First-principles data

* Ag2SiO3 (silver metasilicate) (P212121, #19): DFT (r2SCAN) formation energy -1.6 eV/atom
* Y6CoTe5 (C2/m, #12): r²SCAN+rVV10 formation energy -1.4 eV/atom
* Cs2SnBi2 (C2/m, #12): r²SCAN+rVV10 formation energy -0.4 eV/atom
* lawrencite (ferrous chloride) (R-3m, #166): BEEF-vdW formation energy -0.9 eV/atom; vs expt.: formation enthalpy -341.8 kJ/mol (lawrencite, 298 K)
* omeiite (OsAs2) (Pnnm): DFT (r2SCAN) formation energy -0.3 eV/atom
* SbO(PO4) (C2/c, #15): hybrid DFT (HSE06) formation energy -1.8 eV/atom
* Ti8MoSb2 (Immm, #71): DFT (r2SCAN) formation energy -0.3 eV/atom
* K2BrCl8 (P-1, #2): r²SCAN+rVV10 formation energy -0.9 eV/atom
* Cd5Hg2Se7 (R3m): hybrid DFT (HSE06) formation energy -0.6 eV/atom
* RaB2H6 (R3m, #160): DFT (r2SCAN) formation energy -0.4 eV/atom
* RhCu3 (P-6m2): MACE-MPA-0 (machine-learned potential) formation energy 0.0 eV/atom
* Tl2NbSCl5 (I4mm): DFT (PBEsol) formation energy -1.1 eV/atom
* CaMg30CoO32 (P4/mmm, #123): r²SCAN+U formation energy -3.0 eV/atom
* PbLa3Pd3AuO10 (Pm, #6): DFT (r2SCAN) formation energy -2.0 eV/atom
* Ti2Zn2NiCuAl2 (P-4m2, #115): MS-PBEl formation energy -0.3 eV/atom
* Sc2BiSbS6 (Cm, #8): HSE06+D3(BJ) (remark: doubtful: it includes the strain energy of another functional's geometry) formation energy -1.3 eV/atom
* Tl2Cu2SnS4 (Ibam, #72): DFT-LDA formation energy -0.3 eV/atom
* K2MnF5 (potassium pentafluoromanganate(III)) (C2/c, #15): r²SCAN+U formation energy -3.0 eV/atom
* YSc2AlO (P4/mmm, #123): DFT (r2SCAN) formation energy -1.5 eV/atom
* WN2 (tungsten dinitride) (P63/mmc, #194): DFT (r2SCAN) formation energy 0.3 eV/atom
* corundum-type In2O3 (R-3c): MACE-MPA-0 (machine-learned potential) formation energy -1.7 eV/atom; vs expt.: formation enthalpy -925.92 kJ/mol, or -1.9193 eV/atom (α, 298 K)
* NaPrSnSe3 (C2, #5): r²SCAN+rVV10 formation energy -1.4 eV/atom
* BaSe3 (barium triselenide) (P-421m, #113): DFT (r2SCAN) formation energy -1.2 eV/atom
* Heusler Ni2MnGe (Fm-3m, #225): DFT (r2SCAN) formation energy -0.3 eV/atom
* TeO2 (P2/c): r²SCAN+rVV10 formation energy -1.1 eV/atom; vs expt.: TeO2 (P41212): formation enthalpy -322.7 kJ/mol
* Rb2CuAuC4 (Pmmm): AM05 formation energy 0.3 eV/atom
* InGa4Al2As7 (R3m, #160): PET-OMat-S (machine-learned potential) formation energy -0.3 eV/atom
* CuAlP2Se6 (R3, #146): vdW-DF-cx formation energy -0.3 eV/atom
* LaNi4In (F-43m, #216): DFT (r2SCAN) formation energy -0.3 eV/atom
* ZrZnAl (P63/mmc, #194): DFT (r2SCAN) formation energy -0.5 eV/atom
* Rb2In2(Te4O10)(TeO3)2 (P-1, #2): HSE06+D3 formation energy -1.3 eV/atom
* CoNi3Mn4 (Im-3m, #229): DFT (r2SCAN) formation energy -0.3 eV/atom